Computed values

formula & symmetry & case & theory & remark & result & experiment \\
\hline
Lu2S3 & R-3c & at 300 K & DFT (r2SCAN) & - & 50% thermal conductivity accumulation frequency 36 1/cm; 90% thermal conductivity accumulation frequency 97 1/cm & - \\
orthorhombic HgAg2SiS2Se2 & Fmm2, no. 42 & - & SevenNet-0+D3(BJ) (machine-learned potential) & - & lowest Γ-point phonon frequency excluding acoustic modes (imaginary reported as negative) 16.10 1/cm & - \\
alpha-tungsten monoboride & I41/amd, no. 141 & - & DFT (PBEsol) & - & magnetization M 0.00 μB per atom & - \\
anatase TiO2 & I41/amd & Al on Ti's site next to Mg on Ti's site & hybrid DFT (HSE06) & the host may rearrange around Al_Ti–Mg_Ti(+1); a lower state of Al_Ti–Mg_Ti(+1) may be missing; the host may rearrange around Al_Ti–Mg_Ti(0) & trap level Et − Ev (0/+) 0.92 eV; trap depth Ec − Et (0/+) 2.73 eV & - \\
tetragonal Al2InTi3 & P4/mmm, no. 123 & - & DFT (r2SCAN) & - & average net Bader charge per Ti atom 0.77 e; average net Bader charge per In atom -0.78 e; average net Bader charge per Al atom -0.76 e & - \\
orthorhombic K4Br2ClF & Imma, no. 74 & - & r2SCAN+rVV10 & - & effective hole mass parallel to a 1.1 mₑ & - \\
monoclinic yttrium thiophosphate & C2/m, no. 12 & - & r2SCAN+rVV10 & - & cell volume per atom 24.8 Å^3/atom & YPS4 (I41/acd): volume = 22.47 Å³/atom (diffraction) \\
orthorhombic Zn4PdNiLa2 & Amm2, no. 38 & - & DFT (r2SCAN) & - & absolute value of eQV_zz/h at the palladium nucleus 301 MHz; highest Pd NQR frequency 89.1 MHz & - \\
CuHf2O5 & P-1 & - & DFT (r2SCAN) & - & heat of formation -3.00 eV per atom & - \\
Zr3Ta3Si2B & P-62m & - & DFT (r2SCAN) & - & shear modulus 109 GPa; modulus of elasticity 270 GPa & - \\
rhombohedral Ga3LiCs2F12 & R-3m, no. 166 & - & DFT (r2SCAN) & - & cell volume per atom 14.8 Å^3/atom & - \\
monoclinic ScYF6 & P21/m, no. 11 & - & DFT (r2SCAN) & - & heat of formation -4.33 eV per atom & - \\